Simulation summary

[PET-OMat-S (machine-learned potential)] MoTiC (P3m1, no. 156): lowest q = 0 optical phonon frequency ν_opt (minus sign if imaginary) = 191.6 cm^-1
[HSE06] PdP2O6 (Pmna, no. 53): computed band gap = 3.97 eV
[PET-OMat-S (machine-learned potential)] RuNbN (P4/nmm, no. 129): lowest q = 0 optical phonon frequency ν_opt (minus sign if imaginary) = 81.11 cm^-1
[a learned potential, at 300 K with vibrations, on a structure that the potential relaxed and DFT didn't] tricalcium magnesium disilicate (P21/c, no. 14): V(300 K) from an ML potential including phonons = 11.78 Å^3/atom; vs experiment: volume 11.68 Å³/atom (diffraction)
[r²SCAN] Ni4B3 (C2/c): formation enthalpy = -0.28 eV/atom; vs experiment: Ni4B3 (orthorhombic, Pnma): formation enthalpy -179.1 kJ/mol (298 K)
[r²SCAN] cryolite-type sodium hexafluoroscandate: computed minimum direct energy gap = 7.96 eV
[a calculation of effective masses (r²SCAN on HSE06's structure, without spin-orbit coupling)] ScZn2NaO4 (R-3m, no. 166): average effective mass of holes = 1.83 m_e, electron DOS mass = 0.35 m_e, minimum directional electron effective mass = 0.32 m_e, largest principal value of the conduction-band effective mass tensor = 0.42 m_e, energy separation to the next conduction band at the CBM = 1.46 eV, hole density-of-states effective mass = 3.53 m_e
[r²SCAN] Na2TiF6 (P-31m): computed minimum direct energy gap = 5.50 eV
[PBEsol] MoNbSi4 (F222, no. 22): formation enthalpy = -0.55 eV/atom
[VASP (PBEsol with hybrid band edges)] Ga-doped (10^20.48 cm⁻³) GeSi with x_Si = 10% and a growth temperature of 425 °C: log₁₀ of the valence-band hole concentration in cm⁻³ = 20.48, acceptor ionization energy = 0.0117 eV
[r²SCAN+rVV10] InCu3I6 (P-31m, no. 162): crystal density = 5.70 g/cm^3, energy relative to competing phases = 9 meV/atom, cohesive energy E_c = 2.73 eV/atom
[r²SCAN] FeK4Te3O12 (R3m, no. 160): formation enthalpy = -1.42 eV/atom
[PBEsol] AgBiTe2 (R-3m): formation enthalpy = -0.14 eV/atom
[HSE06] Sn2BiAgSe4 (C2/m, no. 12): computed band gap = 0.32 eV
[r²SCAN] Cu2Y2O5 (I41/amd, no. 141): energy of the lowest non-altermagnetic order relative to the lowest altermagnetic order = 11.6 meV per magnetic atom, average AM spin splitting = 0.033 eV, largest altermagnetic band splitting = 0.15 eV
[r²SCAN] ScNi2BeZn2 (P6/mmm): crystal density = 6.41 g/cm^3, energy relative to competing phases = 59 meV/atom, cohesive energy E_c = 3.71 eV/atom, N(E_F) = 0.71 per eV per atom
[r²SCAN+rVV10] BiLaSe (I4/mmm, no. 139): computed band gap = 0.00 eV
[HSE06] lithium metaphosphate (Ibam, no. 72): total magnetic moment per atom = 0.00 Bohr magnetons per atom
[HSE06] rhenium ditelluride (P-1, no. 2): computed minimum direct energy gap = 1.11 eV
[r²SCAN+rVV10] BiLuTeS2 (R3m, no. 160): crystal density = 7.06 g/cm^3, energy relative to competing phases = 66 meV/atom, cohesive energy E_c = 4.43 eV/atom
[PET-OMat-S (machine-learned potential)] PdPtFe2 (I4/mmm, no. 139): lowest q = 0 optical phonon frequency ν_opt (minus sign if imaginary) = 105.7 cm^-1
[G0W0 with spin-orbit coupling] KBiS2 (R-3m): computed band gap = 1.72 eV; vs experiment: band gap 1.55 eV (powder, diffuse reflectance)
[r²SCAN] Y5Rh9Al2B2 (R-3m): shear modulus μ = 63 GPa, Young's modulus = 167 GPa
[r²SCAN] ReCr3O6F2 (Cmmm, no. 65): largest atomic magnetic moment = 2.42 Bohr magnetons, magnetisation μ_0M = 0.00 T, lowest energy among non-FM spin configurations, referenced to FM = -36 meV per magnetic atom